Within PBEsol, In3GaTeS3 (Pm) (+1.5% biaxial strain in the (001) plane) (remark: doubtful) is found to have a static dielectric constant κ of 22.9.

delafossite YCuO2 (R-3m) was studied in r²SCAN, where its static dielectric constant κ equals 10.3.

Within PBEsol, KCdSbCl6 (P312, trigonal) (ε_biax = -1% in the (0001) plane) is found to have a static dielectric constant κ of 10.7.

FeOF (P4_2/m, tetragonal) was studied in r2SCAN+U and HSE06, where its static dielectric constant κ equals 13.3.

Within r²SCAN, KHg2InSe4 (I222, orthorhombic) is found to have a static dielectric constant κ of 9.3.

Hf2ZrN4 (C2/m, monoclinic) was studied in PBEsol (remark: doubtful: two programs disagree under PBEsol), where its static dielectric constant κ equals 44.8.

chalcopyrite MgSiN2 was studied in r²SCAN, where its static dielectric constant κ equals 8.5. Experiment gives MgSiN2 (Pna21) a static permittivity of 9.5 (powder).

Within PBEsol, YAlO2S (P4mm, tetragonal) is found to have a static dielectric constant κ of 10.7.

SrCdOTe (Cmc2_1, orthorhombic) was studied in PBEsol (remark: doubtful), where its static dielectric constant κ equals 12.0.

Within r²SCAN, YTa(PO4)2(SO4) (Cc, monoclinic) is found to have a static dielectric constant κ of 8.7.

Within r2SCAN and HSE06, Cu2AsPO7 (Cm, monoclinic) is found to have a static dielectric constant κ of 8.6.

Sr2NiIrO6 (P1, triclinic) was studied in r2SCAN+U and PBEsol+U, where its static dielectric constant κ equals 21.0.

Within PBEsol, CsScTe2 (C2/c, monoclinic) (remark: doubtful) is found to have a static dielectric constant κ of 9.1.

Within r2SCAN+U and HSE06, NiV2Te2O10 (P-1) is found to have a static dielectric constant κ of 22.3.

BaLa2Se4 (Fd-3m) was studied in PBEsol, where its static dielectric constant κ equals 13.3.

Within r2SCAN+U and HSE06, Sr6ScCr(BO3)6 (R-3, rhombohedral) is found to have a static dielectric constant κ of 10.0.

Within r²SCAN, Y4N2S3 (C2/m, monoclinic) is found to have a static dielectric constant κ of 14.2.

Within r²SCAN, MgBe2P2 (P-3m1, trigonal) is found to have a static dielectric constant κ of 16.4.

Be6S5O (P31m) (+0.8% biaxial strain in the (0001) plane) was studied in PBEsol+D3(BJ), where its static dielectric constant κ equals 7.8.

rocksalt KF was studied in r2SCANh, where its static dielectric constant κ equals 5.4. Measurements on it find a static permittivity of 5.5 (NaCl type, infrared reflectivity oscillator fit).

K2MgZnSTe2 (Cm) was studied in PBEsol, where its static dielectric constant κ equals 10.0.

Within r2SCAN and PBEsol+U, SrGaIrO5 (C2/c) is found to have a static dielectric constant κ of 22.2.

Within r2SCAN+D4, La2Br4ICl (Amm2, orthorhombic) (pressure: 4 GPa) is found to have a static dielectric constant κ of 9.3.